Calculated properties

compound; symmetry; case; method; remark; result; experiment
Ba2MgAl2As4; C2/m; O_{i}^{0}, 36-atom cell, chemical potentials of the pure elements; DFT-LDA; doubtful: it includes the strain energy of another functional's geometry; defect formation energy -3.18 eV; -
Ta2Co; I4/mcm; -; EAM (force field); -; lowest optical phonon at the zone centre (negative if imaginary) 68.21 cm⁻¹; -
silver metaborate (AgBO2); I-42d; -; DFT (r2SCAN); -; volume 9.3 Å³ per atom; -
YSc2In2N5; Cm; +3% biaxial strain parallel to (001); DFT (PBEsol); -; volume 12.8 Å³ per atom; -
CsVO2(SeO3); P21; -; DFT (r2SCAN); -; "elastic constant (C44) 17.8 GPa; elastic constant (C55) 13.1 GPa; elastic constant (C66) 11.6 GPa; elastic constant (C15) 3.7 GPa; elastic constant (C25) -2.1 GPa; elastic constant (C35) 1.4 GPa"; -
Ba2RhOF6; Cc; -; DFT (r2SCAN); -; "field gradient Vzz (Rh) 12.2 ×10²¹ V/m²; field gradient's asymmetry (Rh) 0.66; field gradient Vzz (O) -7.94 ×10²¹ V/m²; field gradient's asymmetry (O) 0.42; quadrupole coupling size (O) 4.92 MHz; highest NQR line (O) 1.43 MHz"; -
CsNa2TlCl6; R3; -; r2SCAN+rVV10 shifted to the HSE06 gap; -; "onset of direct absorption at 1 per μm 3.42 eV; theoretical onset above band gap 0.03 eV; onset of direct absorption at 10 per μm 3.73 eV; direct absorption at 589 nm 0.00 per μm; efficiency of an ideal solar cell 0.5 μm thick by direct absorption 1.6 %"; -
Na2CdSiSe4; I-42m; -; r2SCAN+D3(BJ); -; theoretical band gap 2.47 eV; -
CaMg2Al2Se6; P1; -; hybrid DFT (HSE06); -; mean distance from Ca to its 4 nearest neighbours 2.853 Å; -
Ni2Pt3O8; C2/m; -; r2SCAN+U; -; largest spin moment within a sphere 1.65 μB; -
luberoite (Pt5Se4); -; temp. 300 K; DFT (r2SCAN); -; "median speed (heat carriers along the worst direction) 1.3 km/s; median lifetime (heat carriers along the worst direction) 60 ps"; -
Ta2WS6; C2/m; -; r2SCAN+rVV10; -; "unscreened plasma energy of free electrons 1.84 eV; least unscreened plasma energy over polarisations 0.98 eV; lowest plasmon 21.94 eV; sunlight absorbed by an opaque piece 63 %; daylight through a 10 nm film 30 %; width of hyperbolic range 0.31 eV"; -
AgIn(HPO4)2; P21/c; -; r2SCAN shifted to the HSE06 gap; -; "onset of direct absorption at 1 per μm 5.68 eV; theoretical onset above band gap 1.24 eV; onset of direct absorption at 10 per μm 7.33 eV; direct absorption at 589 nm 0.00 per μm; efficiency of an ideal solar cell 0.5 μm thick by direct absorption 0.0 %"; -
1T-stannic selenide; P-3m1; -; AM05; it relaxed far from the starting structure; theoretical least direct gap 1.14 eV; smallest direct gap 1.62 eV (CdI2 type (C6), direct transition, optical absorption)
orthorhombic bismuth metasilicate; Cmc21; Sn_{Bi}; r2SCAN with HSE06 band edges; further charges may be stable; "zero phonon line (hole capture at charge -1) 2.21 eV; relaxation energy (hole capture at charge -1) 1.16 eV; mean phonon energy (hole capture at charge -1) 46 meV; lower bound on the Huang Rhys factor (hole capture at charge -1) 25.2; classical barrier to nonradiative capture (hole capture at charge -1) 0.24 eV; emission peak if radiative (hole capture at charge -1) 1.05 eV"; -
Na2SrThSe4; P2/m; -; r2SCAN+rVV10; -; "energy above hull 24 meV/atom; cohesive energy 4.56 eV/atom; density 5.09 g/cm³; formation energy with spin-orbit coupling -1.892 eV/atom"; -
Zr2IrAu; Amm2; -; DFT (r2SCAN); -; "nearest neighbours (Zr–Ir) 2.69 Å; nearest neighbours (Zr–Au) 2.83 Å"; -
K2N2SO5; Pnma; -; DFT (r2SCAN); -; "shear modulus 17.1 GPa; Young's modulus 43.3 GPa; Poisson ratio 0.27; density 2.58 g/cm³; hydrostatic bulk modulus 31.4 GPa; universal anisotropy index 0.60"; -
C10H8Cl4N2Re; Pc; -; r2SCAN+rVV10; -; "field gradient Vzz (Re) -4.70 ×10²¹ V/m²; field gradient's asymmetry (Re) 0.93; quadrupole coupling size (Re) 220 MHz; highest NQR line (Re) 59.0 MHz"; -
Ce3InC; Pm-3m; -; DFT (r2SCAN); -; "shear modulus 45.7 GPa; Young's modulus 108 GPa; Poisson ratio 0.18; density 7.08 g/cm³; hydrostatic bulk modulus 56.6 GPa; universal anisotropy index 0.06"; -
stannite-type Cu2ZnSiTe4; -; Al_{Si}; hybrid DFT (HSE06); -; "transition level above valence band (0/-1) 0.04 eV; transition level below conduction band (0/-1) 1.10 eV"; -
Sr(NO3)2; Pa-3; -; DFT (r2SCAN); -; "isotropic shear modulus 14.0 GPa; isotropic Young's modulus 37.2 GPa; isotropic Poisson's ratio 0.333; elastic constant C11 48.5 GPa; elastic constant C12 31.5 GPa; elastic constant C13 31.5 GPa"; shear modulus 13.8 GPa (298 K, Hill average of single-crystal elastic constants), Young's modulus 36 GPa (298 K, Hill average of single-crystal elastic constants), Poisson's ratio 0.347 (293 K, Hill average of single-crystal elastic constants), C11 42.81 GPa (298 K), C12 29.21 GPa (293 K, ultrasonic)
amorphous Si36La14Te50 oxide; -; -; r2SCAN+rVV10; a learned potential made the glass; "mean Born charge (La) 4.21 e; mean Born charge (O) -2.01 e; mean Born charge (Si) 3.55 e; mean Born charge (Te) 4.00 e"; -
LaScNi2Sn2; P-3m1; -; DFT (r2SCAN); -; theoretical band gap with spin-orbit coupling 0.00 eV; -